First-principles data

CoCu2SiO5 (C2/m, no. 12) by r2SCAN+U -> net spin moment 0.00 μ_B/atom
BaGeSiS4 (P21/m), Pm on Ge's site by HSE06 hybrid DFT (remark: 4f levels left out) -> (0/1+) defect level above the top of the valence band 2.80 eV, (0/1+) defect level below the bottom of the conduction band 0.60 eV, (1-/0) defect level above the top of the valence band 3.04 eV, (1-/0) defect level below the bottom of the conduction band 0.36 eV
Ir3Nb2Mg (P4/mmm, no. 123) by r2SCAN meta-GGA -> electric field gradient Vzz at Mg 0.08 ×10²¹ V/m², ηQ(Mg) 0.00, absolute value of the nuclear quadrupole coupling constant of magnesium 0.374 MHz, highest Mg NQR frequency 0.112 MHz, ηQ(Nb) 0.00
CS2 (Cmce, no. 64) by TASK -> theoretical VBM–CBM gap 4.21 eV
ZrTi3C4 (R-3m), spin-orbit: if heavy by r2SCAN meta-GGA -> r2SCAN resistivity of a square wire of width 8 nm at room temperature, including any spin-orbit correction 43.1 μΩ-cm
(H3O)2ZrF6 (C2/c) by r2SCAN+rVV10 -> electric field gradient Vzz at Zr -6.43 ×10²¹ V/m², ηQ(Zr) 0.06, absolute value of the nuclear quadrupole coupling constant of zirconium 27.4 MHz, highest Zr NQR frequency 8.21 MHz, electric field gradient Vzz at O -13.7 ×10²¹ V/m², ηQ(O) 0.06
Pt6FeCr (P4/mmm, no. 123) by r2SCAN meta-GGA -> net spin moment 0.00 μ_B/atom
PdCsF6 (R-3m, no. 166) by r2SCAN meta-GGA -> on-site magnetic moment m_Pd 0.37 μB, on-site magnetic moment m_F 0.09 μB
AuTlS2 (P4/mbm, no. 127) by r2SCAN+rVV10 -> shortest Au–S bond length 2.36 Å, shortest Tl–S bond length 3.33 Å
HfTiCuZn (F-43m) by r2SCAN meta-GGA -> real part of the dielectric constant at a wavelength of 633 nm -0.86, absorptive part ε2 of the complex permittivity for 633 nm light 14
CoNaCs2F6 (C2/m, no. 12) by r2SCAN+U -> dE_g/dP 14.6 meV/GPa, theoretical change in band gap per unit volumetric strain -0.57 eV, theoretical volume deformation potential of the minimum direct band gap -0.57 eV, log-log slope of magnetic moment versus volume 0.01, inverse volume compressibility 39.2 GPa
CoFr3Br5 (I4/mcm, no. 140) by HSE06 hybrid DFT -> theoretical VBM–CBM gap 4.06 eV
BiS2 (C2/m, no. 12) by r2SCAN + SOC -> bandgap (r2SCAN, SOC included) 0.92 eV; vs lab value: optical gap 1.1 eV (at an unstated temperature, by UV-Vis-NIR spectroscopy)
NaS2 (I-42d, no. 122), S-site As, on the 16e position, fractional coordinates 0.12, 0.65, 0.65 by r2SCAN with HSE06 band edges -> ZPL for capture of a valence-band hole (initial charge state -1) 1.74 eV, relaxation energy for hole capture in charge state -1 0.56 eV, mean phonon energy ħω for hole capture at q = -1 26 meV, lower bound on the electron–phonon coupling strength (Huang–Rhys S) for hole capture at defect charge -1 21.9, classical nonradiative hole-trapping barrier (defect charge -1 before capture) 0.61 eV, vertical emission energy for radiative hole capture by the -1 state 1.18 eV
alpha-CdP2, P-site Te (site 2 of 2), 1 out of 16 by r2SCAN+SOC -> substitutional energy 1.50 eV
CdPt2Mg4 (R-3m, no. 166) by G0W0 from r2SCAN -> G0W0 electron lifetime at 2 eV 7.2 fs, G₀W₀ IMFP for 2 eV electrons 7.3 nm, G₀W₀ IMFP for 5 eV electrons 1.86 nm, G0W0 hole lifetime at 2 eV 7.7 fs, inelastic mean free path (IMFP) of 2 eV holes from G₀W₀ 4.4 nm
FeNF2 (100) (C2/m, no. 12), terminated by 2 F, with 2 Fe beneath, from the bulk band edges by r2SCAN+U+rVV10 -> surface ionization potential 6.37 eV
InPdMg2 (P4/mmm, no. 123) by r2SCAN meta-GGA -> plasma energy ħω_p 7.1 eV, square root of the mean-square Fermi velocity 1.22 ×10⁶ m/s, logarithmic average phonon frequency ω_log 12 meV, coupling-weighted RMS phonon energy 16 meV, λ⟨(ħω)²⟩ 69 meV², energy below which phonons contribute 50% of the EPC constant λ 11 meV
wurtzite AlN (P63mc), Hf on Al's site next to a vacancy of Al by r2SCAN meta-GGA -> (1+/2+) defect level above the top of the valence band -0.45 eV, (0/1+) defect level above the top of the valence band 0.58 eV, (1-/0) defect level above the top of the valence band 1.47 eV, (2-/1-) defect level above the top of the valence band 1.93 eV
GdBr2I (Cmcm) by DFT (PBEsol) -> largest on-site spin moment 6.920 μB
NbScNi2O6 (R3, no. 146) by r2SCAN+U -> crystallographic density Dx 5.36 g/cm³, energy above the lowest-energy combination of other phases 58 meV atom⁻¹
RbAgTiF6 (P312) by r2SCAN shifted to the HSE06 gap -> n(E ⊥ c) at 589 nm 1.52, refractive index for 589 nm light polarised parallel to the c-axis 1.48
L12 NiFe3 (Pm-3m, no. 221) by DFT (PBEsol) -> net spin moment 1.59 μ_B/atom
Ag2CdGeTe4 (I-4), holes by HSE06 + SOC -> Seebeck coefficient (1e+18 cm⁻³ doping, 600 K) 536 μV/K, Seebeck coefficient (1e+19 cm⁻³ doping, 600 K) 345 μV/K, Seebeck coefficient (1e+20 cm⁻³ doping, 600 K) 169 μV/K, Seebeck coefficient (1e+21 cm⁻³ doping, 600 K) 59 μV/K